Simulation summary

We ran DFT (PBE) on WZrTi2N2 [Amm2] and found that its density of states within about 0.2 eV of the Fermi level is 0.552 states/eV per atom.

When Zn2Si2AsP3 [C2] is calculated with an optimally tuned hybrid with spin-orbit coupling, the theoretical band gap is 1.96 eV.

We ran r2SCAN meta-GGA on K3H [P-3m1] and found that its phonon-limited resistivity at 300 K along the best direction is 5.21 μΩ cm, its ratio of the highest to the lowest resistivity by direction is 466.81, its phonon-limited resistivity at 77 K by Ziman's formula in r2SCAN is 1.26 μΩ cm, its rise of the phonon-limited resistivity with temperature at 300 K in r2SCAN is 0.41 % per K, its Drude lifetime of the electrons at 300 K in r2SCAN is 70.0 fs and its plasma energy in r2SCAN is 2.99 eV.

We ran HSE06, with the vacuum from r2SCAN+rVV10 on the (100) surface plane of ZrO(TeO3) [P21/c] and found that its surface ionisation energy by HSE06 is 6.41 eV and its surface electron affinity by HSE06 at the most stable face is 1.58 eV.

In experiments on ErGa2 (P6/mmm), the volume is 20.26 Å³/atom (diffraction). When ErGa2 [P6/mmm] is calculated with r2SCAN meta-GGA, the volume is 20.2 Å³/atom.

We ran r2SCAN+rVV10 on KNi2Ge2 [I4/mmm] and found that its volume is 19.6 Å³/atom.

In the lab, ZnO (zinc-blende, F-43m) at ambient pressure shows a = 4.47 Å. In the lab, ZnO (zincite, P63mc) at ambient pressure shows a density of 5.68 g/cm³ (specific gravity). When B3 ZnO (at 3 GPa) is calculated with DFT (PBEsol), the lattice constant a is 4.521 Å, the density is 5.848 g/cm³, the mean distance to the nearest neighbour is 1.958 Å, the shortest distance from Zn to its first shell of neighbours is 1.958 Å, the longest distance from Zn to its first shell of neighbours is 1.958 Å and the change in volume is -1.925 %.

When LiMnRhAs [F-43m] is calculated with r2SCAN meta-GGA, the largest atomic moment is 3.89 μB, the magnetisation is 0.86 T, the size of the spin polarisation at Fermi level is 75 % and the lead of parallel spins over the best other order is 94 meV per magnetic atom.